DFT results

| Compound | Space group | Case | Method | Remark | Result | measured |
|---|---|---|---|---|---|---|
| Nb6MnRh | I4/mmm | - | DFT (r2SCAN) | - | magnetization M 0.00 Bohr magnetons per atom | - |
| LiInTh₂N₄ | Cmmm | - | DFT (r2SCAN) | - | K0 153 GPa | - |
| La₂IrZn₃ | Cm | - | DFT (r2SCAN) | - | K0 73 GPa | - |
| Mg₂InGe | P2₁/m | - | DFT (r2SCAN) | - | small-sphere absorption in water over the 400–700 nm range 8.8 μm²/μm³; small-sphere absorption in water over the 700–1350 nm range 3.9 μm²/μm³ | - |
| MgNiPdO₄ | Imma | - | r²SCAN+U | - | me* 0.97 m_0 | - |
| Sc₄PdAg₃ | P4/mmm | - | DFT (LDA) | - | density of states within about 0.2 eV of the Fermi energy 0.858 states/eV per atom | - |
| Cs₂U₂O₇ | C2/m | calculated at 300 K | DFT (r2SCAN) | - | median speed of the phonons responsible for heat conduction along the easiest heat-flow direction 1.7 km/s; median relaxation time of heat-carrying phonons along the highest-κ direction 0.91 ps | - |
| Si₃C₂ | Cm | biaxially strained by +1.6% in the (001) plane, cell otherwise fixed | MEAM (force field) | doubtful: it relaxed to a cell whose proportions differ from the given one's by over 8%; without LO-TO splitting | highest optical phonon frequency at Γ 1088 cm-1 | - |
| LaPd₂Ga₃ | P6/mmm | (101̄0) slab | RPBE | - | DFT (RPBE) adsorption energy for C* 2.675 eV; RPBE adsorption energy of CH₃ 0.70 eV; C adsorption energy minus CH₃ adsorption energy (RPBE) 1.98 eV | - |
| MnSbS₂Br | C2/m | - | r²SCAN+U+rVV10 | - | highest magnetic moment on any atom 4.47 μB; magnetic polarization J 0.00 T; magnetic energy difference ΔE = E_other − EFM (lowest-energy other order) -13 meV per magnetic atom | - |
| SrFeTi(PO₄)₃ | R3c | - | r²SCAN+U | - | stiffness matrix element C11 180 GPa; stiffness matrix element C12 78.2 GPa; stiffness matrix element C13 95.7 GPa; stiffness matrix element C33 220 GPa; stiffness matrix element C44 53.2 GPa; stiffness matrix element C14 -13.8 GPa | - |
| Ta₂Nb₄In₃C₃ | C2/c | - | DFT (r2SCAN) | - | unscreened plasma frequency 4.00 eV; √⟨v_F²⟩ 4.82 ×10⁵ m/s; ρ·λ 15.9 ×10⁻¹⁶ Ω m²; smallest intraband plasma frequency 2.90 eV; Drude plasma energy (maximum over directions) 4.45 eV; ρλ product along the best axis 13.3 ×10⁻¹⁶ Ω m² | - |
| PtPdAgGa | P4mm | - | DFT (r2SCAN) | - | formation energy from the elements -0.45 eV atom⁻¹ | - |
| ThB2C | R-3m | - | Eliashberg theory (on r²SCAN's linear response, with PBEsol's spin-orbit correction) | - | Sommerfeld coefficient γ (r2SCAN, SOC-corrected where applicable) 1.91 mJ/(mol K²); anisotropic Migdal–Eliashberg critical temperature Tc (r²SCAN, SOC-corrected where applicable) 0.0 K; λ 0.27; r2SCAN-based isotropic Migdal–Eliashberg critical temperature corrected for spin-orbit interaction where applicable 0.0 K; λ × mean-squared phonon energy from r2SCAN (SOC correction included, if any) 670 meV²; logarithmic average phonon frequency ω_log in r2SCAN, including any spin-orbit correction 32.8 meV | - |
| vacancy-ordered double perovskite Rb₂SnBr₆ | - | - | r²SCAN+rVV10 | - | VB1–VB2 splitting 0.00 eV | - |
| TiGaSb | P4/nmm | - | DFT-PBEsol | - | in-plane ρλ product 9.897 10⁻¹⁶ Ω m²; ρ0λ along c 13.67 10⁻¹⁶ Ω m²; Poisson's ratio (Voigt–Reuss–Hill average) 0.269; longitudinal sound velocity vl (polycrystalline) 4.912 km/s; transverse acoustic velocity vT in polycrystalline form 2.761 km/s; θD^el 344.7 K | - |
| MgAgAs-type ErAuSn | - | p-type carriers | hybrid DFT (HSE06) | - | Seebeck coefficient at 900 K and a carrier concentration of 1e+18 cm⁻³ 3 μV/K; Seebeck coefficient at 900 K and a carrier concentration of 1e+19 cm⁻³ 29 μV/K; Seebeck coefficient at 900 K and a carrier concentration of 1e+20 cm⁻³ 165 μV/K; Seebeck coefficient at 900 K and a carrier concentration of 1e+21 cm⁻³ 79 μV/K | - |
| ZnIn₂SnP₄ | I4̄2m | neutral missing P atom, P-rich limit | DFT (r2SCAN) | - | formation energy 2.29 eV | - |
| Cmcm YGe3(001) on Fm-3m MgO(100) | - | - | r²SCAN+rVV10 | - | shortest nearest-neighbour distance across the interface 2.31 angstrom; interfacial dipole energy 1.18 eV | - |
| Fe₂Al₃Si₃ | P2₁/c | dilute Zr dopant | DFT (r2SCAN) | it replaces Al | heat of solution ΔH_sol at the solubility limit 1.27 eV; volume change of the host lattice 5.0 Å³ per solute atom | - |
| β-MoSi₂ | - | interstitial H, at the allowed chemical potentials that minimize its formation energy | r²SCAN with HSE06 band edges | - | energy of defect formation with the Fermi level at the gap centre 2.57 eV | - |
| TiCoNiPt | Pmmm | - | DFT (r2SCAN) | - | Ti-site μ_spin magnitude (incl. SOC) 0.39 μB; Co-site μ_spin magnitude (incl. SOC) 1.23 μB; Ni-site μ_spin magnitude (incl. SOC) 0.27 μB; spin contribution to the total magnetic moment with SOC 0.89 μB per formula unit | - |
| strontium vanadate fluorapatite (Sr₅V₃O₁₂F) | - | (0001) slab, outermost layer a half layer of Sr, subsurface 3 O, from the bulk band edges | hybrid DFT (HSE06) | - | surface electron affinity χ 1.22 eV | - |
| sigma-phase Nb₂Al | - | calculated at 300 K | DFT (r2SCAN) | metallic, and in good metals electrons carry most of the heat; the lattice part leaves out scattering by electrons, so may be too high | lattice thermal conductivity along the a axis 16 W m-1 K-1; lattice thermal conductivity along the b axis 16 W m-1 K-1; κL along c 22 W m-1 K-1 | thermal conductivity 11.8 W/(m K) |
| Am(SO₄)(OH) | P2₁/c | - | DFT (r2SCAN) | - | width of the fully spin-polarized energy window below the VBM 1.78 eV; energy separation between the spin-up and spin-down conduction band minima 2.55 eV | - |
| cubic InP (110)/cation-ordered rock-salt Li₃NbO₄ (110) | - | - | r²SCAN+rVV10 | - | work of separation (WoS) 0.556 J m-2; shortest nearest-neighbour distance across the interface 2.23 angstrom; interfacial dipole energy 1.01 eV | - |
| Mn₃AuN | Pm3̄m | As at the N position, on 1 of 8 sublattice sites | MACE-MPA-0 (machine-learned potential) | not the ground state | energy of substitution 3.83 eV | - |
| HfC on Ge(111) | - | - | DFT (r2SCAN) | - | areal energy density of the interface 0.96 J m-2 | - |
| LaNi₇Pt₅₆ | Fm3̄m | - | DFT (r2SCAN) | - | calculated band gap 0.00 eV | - |
| VFeRuSi | F4̄3m | - | r²SCAN + SOC | - | orbital moment per Ru atom (M ∥ c) 0.002 μB; m_orb(Ru) for M ∥ a 0.002 μB | - |
| Sc₃IrO₆ | R3̄ | - | hybrid DFT (HSE06) | - | optical permittivity ε_opt 4.49; RI 2.12; double refraction 0.012; reflectivity below the band gap 0.129; electronic part of the polarisability (αel) 15.1 Å³ per formula unit | - |
| tetragonal CdP₂ | - | calculated at 300 K | DFT (r2SCAN) | - | lattice thermal conductivity along the a axis 8.8 W m-1 K-1; lattice thermal conductivity along the b axis 8.8 W m-1 K-1; κL along c 7.3 W m-1 K-1 | thermal conductivity 15 W/(m K) (single crystal, 300 K) |